Simulation summary

At the DFT (r2SCAN) level, 6H-strontium manganite shows a site magnetic moment (max.) of 2.39 μ_B, a saturation magnetisation μ_0M_s of 0.00 T and an energy advantage of parallel spin alignment over the best alternative arrangement of -97 meV per magnetic atom. In the lab, SrMnO3 (Pm-3m) shows an ordered moment of 2.6 μB (for Mn, 77 K, neutron diffraction). According to r²SCAN+U, orthorhombic ferric oxide (space group Imma) has a site magnetic moment (max.) of 3.97 μ_B, a saturation magnetisation μ_0M_s of 0.53 T and an energy advantage of parallel spin alignment over the best alternative arrangement of -279 meV per magnetic atom. As measured, Fe2O3 (R-3c) has an ordered moment of 4.22 μB (powder, for Fe, neutron diffraction). As measured, Fe2O3 (maghemite) has a saturation magnetisation of 0.478 T (300 K). According to DFT (r2SCAN), UGeTe4 (space group Cmc21) has a site magnetic moment (max.) of 2.14 μ_B, a saturation magnetisation μ_0M_s of 0.00 T and an energy advantage of parallel spin alignment over the best alternative arrangement of -2 meV per magnetic atom. According to r²SCAN+rVV10, orthorhombic barium silicide Ba3Si (space group Cmcm) has a site magnetic moment (max.) of 0.08 μ_B and a saturation magnetisation μ_0M_s of 0.00 T. According to DFT (r2SCAN), tetragonal intermetallic Zr3Co34Ga33 (space group P4/m) has a site magnetic moment (max.) of 0.95 μ_B, a saturation magnetisation μ_0M_s of 0.00 T, a magnitude of the spin polarization at the Fermi level of 0.00 % and an energy advantage of parallel spin alignment over the best alternative arrangement of -24 meV per magnetic atom. At the DFT (r2SCAN) level, tetragonal intermetallic MnInAl2 (space group P4/nmm) shows a site magnetic moment (max.) of 3.03 μ_B, a saturation magnetisation μ_0M_s of 0.04 T, a magnitude of the spin polarization at the Fermi level of 2 % and an energy advantage of parallel spin alignment over the best alternative arrangement of -37 meV per magnetic atom. According to DFT (r2SCAN), rhombohedral intermetallic Co6Ir (space group R-3m) has a site magnetic moment (max.) of 2.05 μ_B, a saturation magnetisation μ_0M_s of 1.71 T, a magnitude of the spin polarization at the Fermi level of 67 % and an energy advantage of parallel spin alignment over the best alternative arrangement of 9 meV per magnetic atom. According to DFT (r2SCAN), monoclinic AlCo3Na2Ni2O12 (space group C2/m) has a site magnetic moment (max.) of 0.89 μ_B, a saturation magnetisation μ_0M_s of 0.00 T, a magnitude of the spin polarization at the Fermi level of 100 % and an energy advantage of parallel spin alignment over the best alternative arrangement of -10 meV per magnetic atom. At the DFT (r2SCAN) level, tetragonal intermetallic Mn6RuSn (space group P4/m) shows a site magnetic moment (max.) of 3.71 μ_B, a saturation magnetisation μ_0M_s of 0.00 T, a magnitude of the spin polarization at the Fermi level of 0.00 % and an energy advantage of parallel spin alignment over the best alternative arrangement of -167.7 meV per magnetic atom. At the DFT (r2SCAN) level, orthorhombic chromium titanium oxide CrTiO4 (space group Cmmm) shows a site magnetic moment (max.) of 1.84 μ_B, a saturation magnetisation μ_0M_s of 0.39 T, a magnitude of the spin polarization at the Fermi level of 100 % and an energy advantage of parallel spin alignment over the best alternative arrangement of 24 meV per magnetic atom. According to r²SCAN+rVV10, orthorhombic potassium uranium selenide KUSe3 (space group Pnma) has a site magnetic moment (max.) of 1.31 μ_B, a saturation magnetisation μ_0M_s of 0.00 T and an energy advantage of parallel spin alignment over the best alternative arrangement of -11 meV per magnetic atom. According to DFT (r2SCAN), hexagonal iron boride Fe5B (space group P-6m2) has a site magnetic moment (max.) of 3.00 μ_B, a saturation magnetisation μ_0M_s of 2.27 T, a magnitude of the spin polarization at the Fermi level of 57 % and an energy advantage of parallel spin alignment over the best alternative arrangement of 29 meV per magnetic atom. At the DFT (r2SCAN) level, Er7FeI12 (space group R-3) (remark: 4f moments left out; the magnetic order is undecided) shows a site magnetic moment (max.) of 0.49 μ_B, a saturation magnetisation μ_0M_s of 0.00 T and an energy advantage of parallel spin alignment over the best alternative arrangement of 0.0 meV per magnetic atom. At the DFT (r2SCAN) level, triclinic Cu16FeS8Se24Sn8Zn7 (space group P1) (remark: the magnetic order is undecided) shows a site magnetic moment (max.) of 3.23 μ_B, a saturation magnetisation μ_0M_s of 0.03 T and an energy advantage of parallel spin alignment over the best alternative arrangement of -1 meV per magnetic atom. At the DFT (r2SCAN) level, cubic praseodymium rhodium boride PrRh3B (space group Pm-3m) (remark: 4f moments left out; the magnetic order is undecided) shows a site magnetic moment (max.) of 0.22 μ_B, a saturation magnetisation μ_0M_s of 0.09 T, a magnitude of the spin polarization at the Fermi level of 20 % and an energy advantage of parallel spin alignment over the best alternative arrangement of 3 meV per magnetic atom. According to DFT (r2SCAN), tetragonal neodymium scandium antimonide NdScSb (space group I4/mmm) (remark: 4f moments left out) has a site magnetic moment (max.) of 0.53 μ_B, a saturation magnetisation μ_0M_s of 0.00 T, a magnitude of the spin polarization at the Fermi level of 0.00 % and an energy advantage of parallel spin alignment over the best alternative arrangement of -9 meV per magnetic atom.